1. hexagonal lithium antimonide: revPBE CBM effective mass 0.28 m0
2. Ruddlesden-Popper strontium orthostannate in I4/mmm, (110) biaxial strain, ε = +0.8%: r2SCAN CBM effective mass 0.36 m0
3. Rb2AuSb in Cmcm: r2SCAN+rVV10 CBM effective mass 0.42 m0
4. cubic boron arsenide in F-43m, (001) biaxial strain, ε = +2%: LDA (VWN) CBM effective mass 0.31 m0
5. hexagonal KZnP in P6$_3$/mmc: r2SCAN CBM effective mass 0.38 m0
6. monoclinic La$_2$CoFeO$_6$ in C2/m: r2SCAN+U CBM effective mass 1.19 m0
7. hexagonal manganese sulfide in P6$_3$/mmc: r2SCAN+rVV10 CBM effective mass 0.78 m0
8. rhombohedral ordered AlP$_{0.5}$As$_{0.5}$ in R3m, at 8 gigapascals: PBE CBM effective mass 0.31 m0
9. 3C-silicon carbide, -2% uniaxial deformation along [110]: rSCAN CBM effective mass 0.29 m0 [experiment: unstrained SiC (zincblende, F-43m): electron mass = 0.31 m_e]
10. InGaN2 in Cm, -1.5% uniaxial strain along [010]: GLLB-SC CBM effective mass 0.10 m0
11. cubic B$_4$As$_3$N in P-43m: r2SCAN CBM effective mass 0.30 m0
12. cubic cesium cadmium chloride: PBEsol CBM effective mass 0.24 m0
13. CdS in Pm-3n: r2SCAN CBM effective mass 0.21 m0 [experiment: CdS (phase not stated): electron mass = 0.2 m_e (isotropic)]
14. GaSi2P in R3m: r2SCAN CBM effective mass 0.32 m0
15. zinc-blende GaP in F-43m, at 2 GPa: PBEsol CBM effective mass 0.31 m0 [experiment: GaP (F-43m): electron mass = 0.25 m_e (n-type, cyclotron mass, B along [100], pulsed-field cyclotron resonance)]
16. beta-CdH$_2$O$_2$: r2SCAN+D3(BJ) CBM effective mass 0.33 m0
17. CuAuCl4 in C2/c: r2SCAN CBM effective mass 1.20 m0
18. HgCd2S3 in P3m1: PBEsol CBM effective mass 0.05 m0
19. trigonal In$_2$AlN$_3$ in P-3m1: PBE CBM effective mass 0.12 m0
20. tetragonal B$_2$PSb in P-4m2, at 6 gigapascals: LDA CBM effective mass 0.31 m0
21. BN in F-43m, at 4 GPa: PBEsol CBM effective mass 0.38 m0
22. rock-salt barium telluride, (001) biaxial strain, ε = -1%: revPBE (remark: doubtful) CBM effective mass 0.27 m0
23. rhombohedral MgGeO$_2$ in R-3m: mBJ CBM effective mass 0.59 m0
24. gallium antimonide, at 2 gigapascals: WC (remark: doubtful: the gap is so narrow that the bands may be inverted) CBM effective mass 0.01 m0 [experiment: GaSb (cubic (Td), F-43m) at ambient pressure: electron mass = 0.042 m_e (single crystal)]
25. tetragonal cadmium gallium selenide in I-4, fixed CdGa$_2$S$_4$ cell: PBEsol CBM effective mass 0.14 m0 [experiment: unstrained CdGa2Se4 (I-4): electron mass = 0.14 m_e (single crystal, 13 K, analysis of measured exciton spectra)]
26. trigonal YScN$_2$ in P3m1: PBEsol CBM effective mass 0.69 m0
27. zinc-blende beryllium selenide, (001) biaxial strain, ε = -0.75%: PBEsol CBM effective mass 0.34 m0
28. trigonal Ga$_2$YN$_3$ in P3m1: PBE CBM effective mass 0.16 m0
29. monoclinic calcium nitride in C2/m: r2SCAN CBM effective mass 0.33 m0
30. TlNbOBr4 in C2: r2SCAN+rVV10 CBM effective mass 1.04 m0
31. Rb2PtC2 in P-3m1, +3% biaxial strain in the (0001) plane: PBEsol CBM effective mass 0.26 m0
32. trigonal Pb$_6$SeTe$_5$ in P-3m1: LAK (remark: doubtful) CBM effective mass 0.20 m0